Calculated properties

cavoite (V3CaO7) by r2SCAN meta-GGA => shear modulus 39 GPa, modulus of elasticity 95 GPa
ZrTiV4 (I-4m2) by r2SCAN meta-GGA => shear modulus 13.0 GPa, modulus of elasticity 37.7 GPa, ν 0.44, mass density 5.94 g/cc, bulk modulus −V(∂P/∂V) 113 GPa, universal elastic anisotropy (AU) 1.9
Nb2CTeSe (P3m1) by r2SCAN+rVV10 => shear modulus 48.0 GPa, modulus of elasticity 117 GPa, ν 0.21, mass density 7.26 g/cc, bulk modulus −V(∂P/∂V) 56.4 GPa, universal elastic anisotropy (AU) 3.1
tetragonal Mo2NbTa (P4/mmm, #123) by r2SCAN meta-GGA => shear modulus 78.7 GPa, modulus of elasticity 212 GPa, ν 0.35, mass density 11.6 g/cc, bulk modulus −V(∂P/∂V) 234 GPa, universal elastic anisotropy (AU) 0.65
orthorhombic IrCo (Pnma, #62) by r2SCAN meta-GGA => shear modulus 124 GPa, modulus of elasticity 323 GPa, ν 0.30, mass density 16.5 g/cc, bulk modulus −V(∂P/∂V) 266 GPa, universal elastic anisotropy (AU) 0.10
triclinic Pr3NaGe4O13 (P-1, #2) by r2SCAN meta-GGA => shear modulus 42 GPa, modulus of elasticity 111 GPa
tetragonal Pt4MgSc3 (P4/mmm, #123) by r2SCAN meta-GGA => shear modulus 40.9 GPa, modulus of elasticity 112 GPa, ν 0.37, mass density 11.3 g/cc, bulk modulus −V(∂P/∂V) 144 GPa, universal elastic anisotropy (AU) 1.2
monoclinic Fe3TeO8 (P2, #3) by r2SCAN+U => shear modulus 78.2 GPa, modulus of elasticity 206 GPa, ν 0.32, mass density 5.62 g/cc, bulk modulus −V(∂P/∂V) 191 GPa, universal elastic anisotropy (AU) 0.82
orthorhombic SnBa2Sb3 (Pnma, #62) by r2SCAN+rVV10 => shear modulus 16 GPa, modulus of elasticity 40 GPa
Mn4As3 (C2/m) by r2SCAN meta-GGA => shear modulus 38 GPa, modulus of elasticity 95 GPa
monoclinic Mg2Ba2P3 (C2/m, #12) by r2SCAN+rVV10 => shear modulus 34.6 GPa, modulus of elasticity 84.7 GPa, ν 0.22, mass density 3.74 g/cc, bulk modulus −V(∂P/∂V) 51.0 GPa, universal elastic anisotropy (AU) 0.12
hexagonal Sn2InCo3 (P6/mmm, #191) by r2SCAN meta-GGA => shear modulus 65.6 GPa, modulus of elasticity 164 GPa, ν 0.25, mass density 8.53 g/cc, bulk modulus −V(∂P/∂V) 110 GPa, universal elastic anisotropy (AU) 0.11
monoclinic InPt3Pd4 (C2/m, #12) by r2SCAN meta-GGA => shear modulus 59.8 GPa, modulus of elasticity 163 GPa, ν 0.37, mass density 15 g/cc, bulk modulus −V(∂P/∂V) 202 GPa, universal elastic anisotropy (AU) 0.66
tetragonal CrMo3Nb4 (P4/mmm, #123) by r2SCAN meta-GGA => shear modulus 70.1 GPa, modulus of elasticity 188 GPa, ν 0.34, mass density 9.07 g/cc, bulk modulus −V(∂P/∂V) 199 GPa, universal elastic anisotropy (AU) 0.96
monoclinic Sc3Te2Se2 (C2/m, #12) by r2SCAN+rVV10 => shear modulus 35.0 GPa, modulus of elasticity 85.7 GPa, ν 0.22, mass density 5.08 g/cc, bulk modulus −V(∂P/∂V) 51.5 GPa, universal elastic anisotropy (AU) 0.44
monoclinic MoCrSr4O8 (C2/m, #12) by r2SCAN+U => shear modulus 79.3 GPa, modulus of elasticity 200 GPa, ν 0.26, mass density 5.44 g/cc, bulk modulus −V(∂P/∂V) 138 GPa, universal elastic anisotropy (AU) 0.16
monoclinic Pd2Ni2Zr2HfAs4 (Pm, #6) by r2SCAN meta-GGA => shear modulus 62.3 GPa, modulus of elasticity 163 GPa, ν 0.30, mass density 8.75 g/cc, bulk modulus −V(∂P/∂V) 138 GPa, universal elastic anisotropy (AU) 0.12
orthorhombic GaK (Pnma, #62) by r2SCAN meta-GGA => shear modulus 7.8 GPa, modulus of elasticity 20.2 GPa, ν 0.30, mass density 2.52 g/cc, bulk modulus −V(∂P/∂V) 15.5 GPa, universal elastic anisotropy (AU) 8.0
Ca2ZrSnN4 (P2/c) by r2SCAN+D3 => shear modulus 113 GPa, modulus of elasticity 276 GPa
orthorhombic lanthanum nickel carbide (Amm2, #38) by r2SCAN meta-GGA => shear modulus 82.6 GPa, modulus of elasticity 207 GPa, ν 0.25, mass density 6.61 g/cc, bulk modulus −V(∂P/∂V) 137 GPa, universal elastic anisotropy (AU) 0.27
orthorhombic ScTe2 (Pnma, #62) by r2SCAN+U+rVV10 => shear modulus 16 GPa, modulus of elasticity 42 GPa
tetragonal Mo7Ti (P4/mmm, #123) by r2SCAN meta-GGA => shear modulus 109 GPa, modulus of elasticity 285 GPa
rhombohedral Ni3Ge2 (R-3m, #166) by r2SCAN meta-GGA => shear modulus 74.2 GPa, modulus of elasticity 193 GPa, ν 0.30, mass density 8.24 g/cc, bulk modulus −V(∂P/∂V) 162 GPa, universal elastic anisotropy (AU) 0.11
cubic AlRh7 (Fm-3m, #225) by r2SCAN meta-GGA => shear modulus 141 GPa, modulus of elasticity 359 GPa, ν 0.27, mass density 11.4 g/cc, bulk modulus −V(∂P/∂V) 264 GPa, universal elastic anisotropy (AU) 0.46
monoclinic C2AS (P21, #4) by r2SCAN meta-GGA => shear modulus 54.7 GPa, modulus of elasticity 141 GPa, ν 0.28, mass density 3.06 g/cc, bulk modulus −V(∂P/∂V) 108 GPa, universal elastic anisotropy (AU) 0.52; vs expt.: Ca2Al2SiO7 (alloy, P-421m): bulk modulus 106.1 GPa (synchrotron X-ray diffraction); Ca2Al2SiO7 (gehlenite, P-421m): density 3.038 g/cm³ (298 K)
orthorhombic Ti4ScN6 (Cmcm, #63) by r2SCAN meta-GGA => shear modulus 158 GPa, modulus of elasticity 389 GPa
monoclinic C10H8MnO6 (C2/c, #15) by r2SCAN+rVV10 => shear modulus 6.1 GPa, modulus of elasticity 16.2 GPa, ν 0.32, mass density 1.84 g/cc, bulk modulus −V(∂P/∂V) 10.5 GPa, universal elastic anisotropy (AU) 5.9
monoclinic Zn2Pd2Zr2Mg (C2/m, #12) by r2SCAN meta-GGA => shear modulus 47.4 GPa, modulus of elasticity 126 GPa, ν 0.33, mass density 7.51 g/cc, bulk modulus −V(∂P/∂V) 122 GPa, universal elastic anisotropy (AU) 0.68
ThMn12-type Fe12Y by r2SCAN meta-GGA => shear modulus 67.6 GPa, modulus of elasticity 175 GPa, ν 0.29, mass density 7.35 g/cc, bulk modulus −V(∂P/∂V) 140 GPa, universal elastic anisotropy (AU) 0.05
monoclinic BiTi4Hf (C2/m, #12) by r2SCAN meta-GGA => shear modulus 56.1 GPa, modulus of elasticity 142 GPa, ν 0.27, mass density 8.30 g/cc, bulk modulus −V(∂P/∂V) 103 GPa, universal elastic anisotropy (AU) 0.99
tetragonal AuAg2Pd9 (P4/mmm, #123) by r2SCAN meta-GGA => shear modulus 49.7 GPa, modulus of elasticity 135 GPa, ν 0.36, mass density 12.2 g/cc, bulk modulus −V(∂P/∂V) 163 GPa, universal elastic anisotropy (AU) 1.3
tetragonal PdFe4 (I4/mmm, #139) by r2SCAN meta-GGA => shear modulus 64 GPa, modulus of elasticity 171 GPa